r2SCAN+U run on InNpVCl₆ (P-31c) finished: V 3d PDOS per atom integrated over occupied states = 3.6, VBM-referenced center of mass of the occupied V 3d partial DOS = -0.81 eV, Cl 3p PDOS per atom integrated over occupied states = 5.4, VBM-referenced center of mass of the occupied Cl 3p partial DOS = -3.46 eV
DFT (r2SCAN) run on Sr₂As₂O₂Se₃ (C2/m) (remark: doubtful) finished: conduction-band effective mass = 0.32 m0
vdW-DF2 run on CsCl-type ScRu finished: formation energy = -0.7 eV/atom [experiment: formation enthalpy = -89 kJ/mol (powder, direct synthesis calorimetry)]
DFT (r2SCAN) run on Sr₃MgFe₂O₉ (P-3m1), on the lattice of Ba3MgFe2O9 finished: maximum site-projected spin moment = 2.551 Bohr magnetons
DFT (r2SCAN) run on K₃Li₂AlF₉ (P-3m1) finished: magnetization = 0.065 T, P(EF) = -100 %
DFT (r2SCAN) run on Mg₅Ga₄Al₄ (I4/m) finished: formation energy = -0.1 eV/atom
DFT (r2SCAN) run on trimanganese carbide (P6₃22) finished: Vzz(Mn) = -7.68 ×10²¹ V/m², asymmetry parameter of the electric field gradient at Mn = 0.33, Mn quadrupolar coupling magnitude = 61.3 MHz, max. NQR freq. (Mn) = 18.0 MHz, Vzz(C) = -0.38 ×10²¹ V/m², asymmetry parameter of the electric field gradient at C = 0.78
DFT (r2SCAN) run on Li₂CdSn (Fm-3m) finished: Cd 4d partial density of states at the Fermi level per eV per Cd atom = 0.012, Sn 5s partial density of states at the Fermi level per eV per Sn atom = 0.034, Sn 5p partial density of states at the Fermi level per eV per Sn atom = 0.82
HSE06+BSE run on AlB3N4 (Cm), -0.8% uniaxial strain along [100] finished: binding energy of the first direct exciton = 0.377 eV, lowest bright exciton energy = 4.029 eV, index of refraction n at a wavelength of 589 nm accounting for electron-hole attraction = 2.286
DFT (r2SCAN) run on CuAu-I ordered InGaAs2 (P-4m2), C on As's site next to Si on In's site, an ordered alloy (remark: C_As–Si_In(0) can rearrange into a lower defect) finished: complex binding energy for (C_{As}–Si_{In}) (q = 0) formed from C_{As} (q = -1) + Si_{In} (q = +1) (isolated defects minus complex) = 0.35 eV
r2SCAN+U run on Ba₂Co(BO₃)₂ (C2/m) finished: modulus of rigidity = 29.9 GPa, elastic modulus = 78.5 GPa, Poisson ratio = 0.31, density = 5.09 g/cm3, bulk modulus −V(∂P/∂V) = 58.2 GPa, universal anisotropic index = 2.1
r2SCAN+SOC run on TiSb2 (I4/mcm) (remark: The undoped crystal's own electrons and holes change the coefficient by 10 μV/K or more up to 10²¹ per cm³ at 300 K, up to 10²¹ at 600 K and up to 10²¹ at 900 K, and the second set's often at heavier doping and lower temperature too. Those values, of which some even have their sign reversed, hang on the overlap, and on giving electrons and holes the same relaxation time. HSE06 gives these bands no gap) finished: a-axis electrical conductivity per relaxation time σ/τ of the undoped material at 300 K = 46 ×10¹⁸ per Ω m s, a-axis electrical conductivity per relaxation time σ/τ of the undoped material at 600 K = 51 ×10¹⁸ per Ω m s, a-axis electrical conductivity per relaxation time σ/τ of the undoped material at 900 K = 59 ×10¹⁸ per Ω m s, undoped electrical conductivity over relaxation time along the c axis at 300 K = 53 ×10¹⁸ per Ω m s, undoped electrical conductivity over relaxation time along the c axis at 600 K = 55 ×10¹⁸ per Ω m s, undoped electrical conductivity over relaxation time along the c axis at 900 K = 68 ×10¹⁸ per Ω m s
HSE06+SOC run on monoclinic lithium metazirconate, electrons finished: peak relaxation-time-normalized power factor at 300 K = 8.9 ×10¹⁰ W/(m K² s), peak relaxation-time-normalized power factor at 600 K = 26 ×10¹⁰ W/(m K² s), peak relaxation-time-normalized power factor at 900 K = 44 ×10¹⁰ W/(m K² s)
DFT (r2SCAN) run on Nb2TaVGe4Sb4 (I4mm) finished: mean density of states in a window of roughly ±0.4 eV centred on EF = 0.268 states/eV per atom
DFT (r2SCAN) run on Sc₅Pd₄Al (P4/mmm) finished: L* (CIELAB colour) = 74, a* value = 1, CIELAB b* (+ yellow, − blue) = 17, chroma in the CIE L*a*b* colour space = 17
DFT (PBEsol) run on Rh₅Fe (P4/mmm), at 10 GPa (remark: not the ground state) finished: mean density of states in a window of roughly ±0.2 eV centred on EF = 1.225 states/eV per atom, spin polarization around the Fermi energy = 4.40 %, maximum site-projected spin moment = 2.193 Bohr magnetons, orbital magnetic moment μL of the most magnetic species = 0.056 Bohr magnetons
DFT (PBEsol) run on BaPd4Bi2 (P42/mnm), neutral Bi vacancy, 28-atom cell finished: mean density of states in a window of roughly ±0.4 eV centred on EF = 0.571 states/eV per atom
DFT (r2SCAN) run on χ-WCo₃ finished: magnetic moment = 0.0 μB/atom
DFT (r2SCAN) run on Y₄MnOSe₆ (P6₃mc), V_{O} (q = 0), O-rich finished: E_f = 6.8 eV
DFT (r2SCAN) run on MgIn₂SnO₆ (R3), at 300 K finished: κL,a = 11 W m-1 K-1, b-direction phonon thermal conductivity kph = 11 W m-1 K-1, κL along c = 11 W m-1 K-1
DFT (r2SCAN) run on Pt₉ZnAl₂ (P4/mmm) finished: Vzz(Zn) = 0.61 ×10²¹ V/m², asymmetry parameter of the electric field gradient at Zn = 0.00, Zn quadrupolar coupling magnitude = 1.80 MHz, max. NQR freq. (Zn) = 0.540 MHz, Vzz(Al) = -0.11 ×10²¹ V/m², asymmetry parameter of the electric field gradient at Al = 0.00
DFT (r2SCAN) run on Mg2SiO4 (Fd-3m) (remark: without LO-TO splitting) finished: highest optical phonon frequency at Γ = 833 cm⁻¹ [experiment: highest zone-centre phonon = 834 cm⁻¹ (Raman)]
PBE0 run on alpha-B2O3 (P3121), started as P31 finished: calculated smallest direct gap = 9.468 eV
DFT (r2SCAN) run on Hf₄IrPt₃ (Pmm2) finished: ε2^inter(3 eV) = 15, ε2^inter(5 eV) = 13
r2SCAN+D3 run on russellite BWO finished: formation energy = -1.9 eV/atom [experiment: formation enthalpy = -1441 kJ/mol (oxide-melt solution calorimetry)]
hybrid DFT (HSE06) run on KBiCl4 (C2/c) finished: calculated band gap Eg = 4.8 eV
DFT (r2SCAN) run on BaW₃₀Al₄Ge₂B₃₂ (Cmmm) finished: cell volume per atom = 11 A^3/atom
r2SCAN+rVV10 run on C26H34N8NiO6S2 (P-1) finished: Vzz(Ni) = -5.48 ×10²¹ V/m², asymmetry parameter of the electric field gradient at Ni = 0.15, Ni quadrupolar coupling magnitude = 21.4 MHz, max. NQR freq. (Ni) = 10.8 MHz, Vzz(S) = 21.3 ×10²¹ V/m², asymmetry parameter of the electric field gradient at S = 0.05
r2SCAN, with HSE06's ε∞ run on Gd₃FeO₆ (Cmc2₁) finished: total (electronic + ionic) dielectric constant = 15
r2SCAN+rVV10 run on ordered CuIn₀.₅Ga₀.₅Te₂ (I-4) finished: calculated minimum direct band gap = 0.64 eV, calculated electronic band gap Eg with SOC included = 0.45 eV [experiment: CuIn0.5Ga0.5Te2 (alloy, I-42d): band gap = 1.27 eV (film, optical absorption)]
DFT-LDA run on ScSiTe₃ (P-31m) finished: minimum optical phonon frequency ω_min at the Γ point (imaginary modes negative) = 58.91 cm⁻¹
DFT (r2SCAN) run on Pu2F5 (C2/c) finished: magnitude of ms(Pu) with SOC = 4.64 Bohr magnetons